Simulation summary

Bi(N3)3 (P-1) by HSE06 hybrid DFT => calculated least direct gap 3.06 eV
Ag3AsS3 (C2/c) by HSE06 hybrid DFT => calculated least direct gap 2.69 eV, calculated band gap with spin-orbit coupling 2.61 eV [lab value: Ag3AsS3 (R3c): smallest direct gap = 2.17 eV (optical absorption), band gap = 2.0 eV (approximate)]
Hf3GeO8 (P-43m) by GW (G₀W₀@r2SCAN) => calculated least direct gap 6.61 eV, quasiparticle weight at valence top 0.78, quasiparticle weight at conduction bottom 0.83, calculated band gap with spin-orbit coupling 6.57 eV, calculated least direct gap with spin-orbit coupling 6.61 eV
MnPd3O8 (P2/m) by HSE06 hybrid DFT => calculated least direct gap 1.27 eV
(CH3NH3)2NaRuCl6 (C2/m) by HSE06 hybrid DFT => calculated least direct gap 2.16 eV
SrTa2N4 (Cmcm) by r2SCAN meta-GGA => calculated least direct gap 0.90 eV, calculated band gap with spin-orbit coupling 0.61 eV
K3GdI6 (C2) by HSE06 hybrid DFT => calculated least direct gap 4.37 eV, calculated band gap with spin-orbit coupling 3.82 eV
Sc(ClO4)2(OH)·H2O (P21/c) by HSE06 hybrid DFT => calculated least direct gap 6.56 eV, calculated band gap with spin-orbit coupling 6.56 eV
ordered Y2CSe0.5S0.5 (P-6m2) by r2SCAN meta-GGA => calculated least direct gap 0.60 eV
C6H8ClNO2 (P-1) by HSE06 hybrid DFT => calculated least direct gap 4.11 eV, calculated band gap with spin-orbit coupling 3.96 eV
C9H10ClF2NPd (P-1) by HSE06 hybrid DFT => calculated least direct gap 4.22 eV, calculated band gap with spin-orbit coupling 4.18 eV
Li2SrSiTe4 (I-42m) by HSE06 hybrid DFT => calculated least direct gap 1.26 eV, calculated band gap with spin-orbit coupling 1.23 eV, calculated least direct gap with spin-orbit coupling 1.23 eV
KNaV4O9·2H2O (C2/c) by HSE06 hybrid DFT => calculated least direct gap 3.81 eV
Be3Al2C3 (P63/mmc) by HSE06 hybrid DFT => calculated least direct gap 2.66 eV
Zn4In2O7 (P63/mmc) by HSE06 hybrid DFT => calculated least direct gap 2.27 eV, calculated band gap with spin-orbit coupling 2.26 eV
PdVF6 (P-1) by HSE06 hybrid DFT => calculated least direct gap 3.26 eV